Computed values

r2SCAN+rVV10 run on C₆H₁₁O₅N [P1] finished: mean Bader basin volume (C) = 6.3 Å³, mean Bader basin volume (H) = 4.1 Å³, mean Bader basin volume (O) = 16.3 Å³, mean Bader basin volume (N) = 10.7 Å³
r2SCAN+rVV10 run on hexagonal Hf (10-10)/trigonal SrZn₂P₂ (10-11) interface (remark: this method failed a lab check: work of separation) finished: work of separation = 2.03 J/m²
AM05 run on TaNb [Fd-3m] finished: lowest optical phonon at the zone centre (negative if imaginary) = 147.1 cm⁻¹
r2SCAN+rVV10 run on Sr₂ErPaS₆ [P2₁/c] finished: electron density of states mass = 22 m_e, effective density of conduction states at 300 K = 2.7e+21 per cm³, distance to the next conduction band = 0.00 eV, hole mass = 2.8 m_e, hole density of states mass = 5.1 m_e, effective density of valence states at 300 K = 2.9e+20 per cm³
HSE run on MgHgZnTe₃ [P2] finished: calculated band gap = 0.82 eV
r²SCAN run on Ti₂TaPd [P4/mmm] finished: elastic constant (C11) = 191 GPa, elastic constant (C12) = 177 GPa, elastic constant (C13) = 133 GPa, elastic constant (C33) = 198 GPa, elastic constant (C44) = 79.2 GPa, elastic constant (C66) = 75.6 GPa
Boltzmann equation in PBEsol run on BaLaSmCuO₅ [Cmmm], temperature: 300 (remark: without scattering by spins) finished: mean lattice thermal conductivity at 300 K by the Boltzmann equation in PBEsol = 2.81 W/(m K), lattice thermal conductivity in its worst direction at 300 K by the Boltzmann equation in PBEsol = 2.55 W/(m K), ratio of the best direction's lattice thermal conductivity to the worst's at 300 K by the Boltzmann equation in PBEsol = 1.23
r2SCAN+rVV10 run on C₆H₁₇BClN [P2₁] finished: electron mass (at 8° from c) = 0.78 m_e, electron mass (along b) = 1.3 m_e, electron mass (at 8° from the normal to the bc plane) = 1.7 m_e
r2SCAN with HSE06 band edges run on diopside-type CaMgGe₂O₆, oxygen-site nitrogen, 8f site, fractional coordinates 0.14, 0.03, 0.01 finished: zero phonon line (electron capture at charge 0) = 3.07 eV, relaxation energy (electron capture at charge 0) = 1.42 eV, mean phonon energy (electron capture at charge 0) = 56 meV, lower bound on the Huang Rhys factor (electron capture at charge 0) = 25.6, classical barrier to nonradiative capture (electron capture at charge 0) = 0.47 eV, emission peak if radiative (electron capture at charge 0) = 1.64 eV
r²SCAN run on Y₃Pt₄Si₂ [C2/m] finished: width of hyperbolic range = 0.00 eV, mean interband ε2 from 800 to 2500 nm = 41
GGA-PBEsol run on HoScMg [Pnma], (201) slab finished: surface energy = 1.15 J/m2
r²SCAN run on NiGeP [P2₁/c] finished: electrons per atom (filled shells, P 3p) = 3.6, band centre from the Fermi level (filled shells, P 3p) = -4.19 eV
optB88-vdW run on B2 TmZn finished: isotropic shear modulus = 33.3 GPa, isotropic Young's modulus = 85.8 GPa, isotropic Poisson's ratio = 0.290, elastic constant C11 = 96.2 GPa, elastic constant C12 = 54.2 GPa, elastic constant C13 = 54.2 GPa; vs measured: shear modulus 38.1 GPa (single crystal, 300 K, Hill average of measured single-crystal elastic constants), Young's modulus 97 GPa (single crystal, 300 K, Hill average of measured single-crystal elastic constants), Poisson's ratio 0.27 (single crystal, 300 K, Hill average of measured single-crystal elastic constants), C11 103.03 GPa (300 K), C12 55.2 GPa (at 300 K)
HSE run on Hg3CdTe4 [I-42m] finished: calculated band gap = 0.33 eV
r2SCAN with HSE06 band edges run on ScVO₄ [Cmcm], scandium-site magnesium finished: zero phonon line (electron capture at charge 0) = 3.71 eV, relaxation energy (electron capture at charge 0) = 1.07 eV, mean phonon energy (electron capture at charge 0) = 84 meV, lower bound on the Huang Rhys factor (electron capture at charge 0) = 12.8, classical barrier to nonradiative capture (electron capture at charge 0) = 1.62 eV, emission peak if radiative (electron capture at charge 0) = 2.64 eV
r²SCAN run on Ta₃V₃Sb₂ [R32] finished: plasma frequency = 1.86 eV, rms Fermi velocity = 2.35 ×10⁵ m/s, resistivity times mean free path = 35.4 ×10⁻¹⁶ Ω m², lowest plasma frequency = 1.83 eV, highest plasma frequency = 1.93 eV, resistivity times mean free path along best axis = 32.9 ×10⁻¹⁶ Ω m²
r2SCAN+rVV10 with HSE06 band edges run on tetragonal MgSiAs₂ (110)/orthorhombic Bi₂SiO₅ (110) interface finished: valence offset (film less substrate) = 2.27 eV, conduction offset (film less substrate) = 0.294 eV
PET-MAD-S 1.6+D3(BJ) (machine-learned potential) run on AlSF [P3m1] finished: volume = 18.7 Å³/atom
r²SCAN run on Li2B2S5 [Cmcm] finished: elastic constant (C11) = 50.6 GPa, elastic constant (C12) = 18.2 GPa, elastic constant (C13) = 15.0 GPa, elastic constant (C22) = 32.8 GPa, elastic constant (C23) = 3.4 GPa, elastic constant (C33) = 40.3 GPa
r²SCAN run on Hf3BN2 [Cmcm] finished: shear modulus = 163.4 GPa, Young's modulus = 403 GPa
r²SCAN run on RbNa₂SnF₈ [P2/m] finished: electron density of states mass = 13 m_e, effective density of conduction states at 300 K = 1.2e+21 per cm³, distance to the next conduction band of its spin = 3.73 eV, hole density of states mass = 22 m_e, effective density of valence states at 300 K = 2.6e+21 per cm³, distance to the next valence band of its spin = 0.13 eV
r²SCAN run on Hf₆CuZn₅ [Immm] finished: plasma frequency = 3.07 eV, rms Fermi velocity = 3.40 ×10⁵ m/s, resistivity times mean free path = 19.1 ×10⁻¹⁶ Ω m², lowest plasma frequency = 2.87 eV, highest plasma frequency = 3.24 eV, resistivity times mean free path along best axis = 17.7 ×10⁻¹⁶ Ω m²
HSE run on tavorite LiPVO₄F, vanadium-site molybdenum (site 1 of 2), 16.7% Mo doping finished: lattice constant a = 5.201 Å, lattice constant b = 5.317 Å, lattice constant c = 7.335 Å, mean distance from the doped site to its 6 nearest neighbours = 2.070 Å, change in volume per atom = 1.364 %
GGA-PBEsol run on Ti₅ZnGa₂ [I4/mmm] finished: density of states within about 0.2 eV of the Fermi level = 0.929 states/eV per atom